When CuMn2Fe3(PO4)6 in P1 is calculated with DFT-HSE06, the sizes of the largest moments within atomic spheres (Fe) is 4.00 μB, the sizes of the largest moments within atomic spheres (Mn) is 3.47 μB, the sizes of the largest moments within atomic spheres (Cu) is 1.15 μB and the sizes of the largest moments within atomic spheres (O) is 0.16 μB. When Fe2WO6 in Pnnm is calculated with r2SCAN+U shifted to the HSE06 gap, the onset of direct absorption at 1 per μm is 3.51 eV, the theoretical onset above band gap is 0.33 eV, the onset of direct absorption at 10 per μm is 3.74 eV, the direct absorption at 589 nm is 0.00 per μm and the efficiency of an ideal solar cell 0.5 μm thick by direct absorption is 1.3 %. In experiments on Hf2Ni (I4/mcm), the volume is 17.95 Å³/atom (diffraction). When Hf2Ni in I4/mcm is calculated with DFT-r2SCAN, the volume is 17.7 Å³/atom. We ran DFT-r2SCAN on U2Co6Al19 in C2/m and found that its theoretical band gap with spin-orbit coupling is 0.00 eV. We ran r2SCAN+rVV10 with HSE06 band edges on the cubic ScPdSb (100)/rock-salt MgO (100) heterojunction and found that its valence offset (film less substrate) is 3.43 eV and its conduction offset (film less substrate) is -2.87 eV. We ran rSCAN on YRh2Al2 in Fmmm and found that its density of states within about 0.4 eV of the Fermi level is 0.468 states/eV per atom. We ran r2SCAN+rVV10 on Tl2BaPuCl8 in P2/m and found that its effective density of valence states at 300 K is 2e+19 per cm³, its distance to the next valence band of its spin is 0.30 eV and its distance to the valence top of the other spin is 0.03 eV. We ran r2SCAN+rVV10 on CoCrS2 in P-4m2 (600 K) and found that its frequency below which heat is carried (50%) is 55 cm-1 and its frequency below which heat is carried (90%) is 132 cm-1. We ran r2SCAN+U+rVV10 on vanadium(IV) fluoride in C2/m and found that its mean field temperature is 40 K and its Curie Weiss temperature is 40 K. We ran DFT-r2SCAN on Fe70Ta18P12 metallic glass (remark: a learned potential made the glass) and found that its density is 9.720 g/cm³, its mean coordination is 12.495, its mean bond length is 2.643 Å and its formation energy is -0.048 eV/atom. We ran r2SCAN+rVV10 with HSE06 band edges on S_F in Sc2CF2 in P-3m1 and found that its transition level above valence band (0/-1) is 0.06 eV and its transition level below conduction band (0/-1) is 1.80 eV. When ZrNi3Zn9 in C2/m is calculated with DFT-r2SCAN, the colour CIELAB (L*) is 78, the colour CIELAB (a*) is 2, the colour CIELAB (b*) is 2 and the colour CIELAB (C*) is 3. When Al4CuIr in I422 is calculated with DFT (LDA), the density of states within about 0.4 eV of the Fermi level is 0.392 states/eV per atom. Measurements on C4H10Br2CuN10 (P-1) find a = 5.222, b = 6.508, c = 9.117 Å (295 K, X-ray powder diffraction, on the paper's own axes). When C4H10Br2CuN10 in P-1 is calculated with r2SCAN+D3(BJ), the lattice constant a is 5.169 Å, the lattice constant b is 6.413 Å, the lattice constant c is 9.029 Å, the density is 2.436 g/cm³, the mean distance to the nearest neighbour is 1.291 Å and the shortest distance from H to its first shell of neighbours is 1.017 Å. When SrSnF6 in R-3 is calculated with DFT-r2SCAN, the vibrational free energy (50 K) is 46 meV/atom, the vibrational free energy (100 K) is 41 meV/atom, the vibrational free energy (200 K) is 24 meV/atom, the vibrational free energy (298 K) is -3 meV/atom, the vibrational free energy (600 K) is -126 meV/atom and the vibrational free energy (1000 K) is -346 meV/atom. We ran r2SCAN+rVV10 on Sr2CeThAs4 in P2/m and found that its electron mass (along b) is 19 m_e. When MgPdCm2O6 in P2_1/c is calculated with DFT-r2SCAN, the energy above hull is 0.0 meV/atom, the cohesive energy is 5.62 eV/atom, the density is 9.99 g/cm³, the net moment is 0.00 μB per formula unit and the formation energy with spin-orbit coupling is -2.566 eV/atom. When Ga2Al4N3As3 in Cm is calculated with DFT-PBEsol, the volume is 15.9 Å³/atom. When ZrMoP in P-62m is calculated with DFT-r2SCAN, the wavelength (dip in reflectance) is 460 nm and the reflectance (dip in reflectance) is 51 %. We ran DFT-r2SCAN on LaNi5Zn7 in Imm2 and found that its width of hyperbolic range is 0.00 eV and its mean interband ε2 from 800 to 2500 nm is 48. When Mn2Fe3W(PO4)6 in R3 is calculated with r2SCAN+U, the electrons per atom (filled shells, Mn 3d) is 5.1, the band centre from the valence band top (filled shells, Mn 3d) is -2.55 eV, the electrons per atom (filled shells, Fe 3d) is 5.6, the band centre from the valence band top (filled shells, Fe 3d) is -6.53 eV, the electrons per atom (filled shells, W 5d) is 3.3 and the band centre from the valence band top (filled shells, W 5d) is -5.22 eV. When WO3 in P21/c is calculated with DFT-r2SCAN (remark: doubtful), the lattice constant b is 5.209 Å, the mean distance to the nearest neighbour is 1.802 Å and the shortest distance from W to another atom is 1.769 Å. When Sc3PaS6 in P2_1/m is calculated with DFT-r2SCAN, the formation energy is -2.11 eV/atom. We ran r2SCAN+rVV10 on BaSnOTe in Pnma and found that its rms displacement along one axis at 298 K (Ba) is 0.106 Å, its rms displacement along one axis at 298 K (Sn) is 0.116 Å, its rms displacement along one axis at 298 K (O) is 0.109 Å and its rms displacement along one axis at 298 K (Te) is 0.113 Å.